Simulation summary

Calculations on conduction electrons in intermetallic ZrIrBi (space group F-43m) with HSE06 with spin–orbit coupling yield a maximum S²σ/τ at 900 K for abs(S) ≥ 100 μV/K of 7.2 ×10¹⁰ W/(m K² s). With r²SCAN+rVV10, we obtain for intermetallic MgMn2Au2Sn (space group Imm2) (remark: not the ground state; doubtful: the cell and its end members may not have kept one structure) an enthalpy of mixing ΔH_mix from the F-43m end members MgMn4Sn and MgAu4Sn of -319.9 meV/atom. With r²SCAN+rVV10, we obtain for rock-salt MgO(100) covered by bcc Na(100), lattice match 2 (remark: this method failed a lab check: work of separation) a work of separation of 0.235 J m⁻². Calculations on Ag4Sb (silver antimonide) (space group I4/m) with r2SCAN yield a C11 of 112 GPa, a C12 of 73.4 GPa, a C13 of 76.6 GPa, a C33 of 109 GPa, a C44 of 25.2 GPa and a C66 of 13.5 GPa. With r²SCAN+rVV10, we obtain for KUTiTe5 (space group Pmma) a density of states at the Fermi level with spin-orbit coupling of 0.30 per eV per atom. With r²SCAN shifted to the HSE06 gap, we obtain for AcCdPO (space group P4/nmm) a real part of the refractive index at 589 nm with the electric field perpendicular to c of 3.31 and a RI at 589 nm (along c) of 3.00. With r²SCAN+rVV10, we obtain for Ba3Se2S (space group P-3m1) a VB1–VB2 splitting of 0.00 eV. With r2SCAN, we obtain for intermetallic NbNiAu (space group P-6m2) a C_abs/V of a small sphere in water (400–700 nm) of 8.0 μm²/μm³ and a C_abs/V of a small sphere in water (700–1350 nm) of 4.7 μm²/μm³. With r2SCAN, we obtain for an orthorhombic Ti3Sn(010) slab (Sn-terminated, with Ti beneath) a Sn surface-atom displacement along the outward normal, referenced to the slab center of 0.07 angstrom. In the lab, InS (Pnnm) shows a volume of 23.29 Å³/atom (diffraction). With r²SCAN+rVV10, we obtain for InS (indium sulfide) (space group R3m) a volume of 26.3 Å^3/atom. With PBEsol, we obtain for Y4ScCu5 (space group P4/mmm) a density of states within about 0.2 eV of the Fermi energy of 0.614 states/eV per atom. With r²SCAN+rVV10, we obtain for MoO3-II (space group P2_1/m) (remark: doubtful) an average electron effective mass of 1.07 m_e. Calculations on intermetallic TiPd3Au4 (space group Immm) with r2SCAN yield a calculated E_gap with SO coupling of 0.00 eV. With HSE06, we obtain for Al2VO4 (aluminum vanadium oxide) (space group C2) (remark: the magnetic order is undecided) a largest site-resolved magnetic moment of 2.10 μB, a spontaneous magnetization of 0.00 T and an energy change from FM to the most stable non-FM ordering of -296 meV per magnetic atom. Calculations on Li2PuSnBr8 (lithium plutonium tin bromide) (space group P-1) with r²SCAN+rVV10 yield a convex hull distance ΔE_hull of 80 meV/atom, a cohesive energy per atom of 3.27 eV per atom, a volumetric mass density of 4.57 g/cm3 and a DFT+SOC formation energy of -1.412 eV per atom. Calculations on Zr3AsTe3 (space group P2_1/m) with r²SCAN+rVV10 yield a per-atom electron population of the occupied Zr(4d) states of 3.1, a centre of gravity of the occupied Zr 4d states with respect to the Fermi energy of -3.02 eV, a per-atom electron population of the occupied As(4s) states of 1.5, a centre of gravity of the occupied As 4s states with respect to the Fermi energy of -12.21 eV, a per-atom electron population of the occupied As(4p) states of 3.7 and a centre of gravity of the occupied As 4p states with respect to the Fermi energy of -4.35 eV.